Calculated properties

ZnKP (P-6m2) was studied in r2SCAN+rVV10, where its density equals 3.14 g/cm³, its energy above competing phases equals 8 meV/atom and its cohesive energy equals 2.62 eV/atom.

Within GGA-PBEsol, Ni<sub>3</sub>O<sub>2</sub> (R-3m) is found to have a volume of 11 Å³/atom.

Within GGA-PBE, K2PtH6 (Fm-3m) is found to have a volume of 15 Å³/atom.

Within r2SCAN+rVV10, Ta<sub>2</sub>KAsS<sub>2</sub> (P6<sub>3</sub>/mmc) is found to have a formation energy of -1.1 eV/atom.

Within r²SCAN, Sn<sub>2</sub>Cu<sub>2</sub>ThSr (P-3m1) is found to have a density of 7.48 g/cm³, an energy above competing phases of 0 meV/atom, a cohesive energy of 4.21 eV/atom and a states at Fermi level of 0.28 per eV per atom.

Within r²SCAN, Au<sub>2</sub>PrSi<sub>2</sub> (I4/mmm) is found to have a volume of 19 Å³/atom. Experiment gives it a volume of 18.87 Å³/atom (diffraction).

Within DD-r2SCANH with spin-orbit coupling, ScLiAs<sub>2</sub>O<sub>7</sub> (C2) is found to have an excess of the least direct gap over the band gap by DD-r2SCANH of 0.09 eV.

MnBa<sub>2</sub>O<sub>3</sub> (C222<sub>1</sub>) was studied in r2SCANh, where its largest atomic moment equals 3.77 μB, its magnetisation equals 0.00 T and its lead of parallel spins over the best other order equals -133 meV per magnetic atom.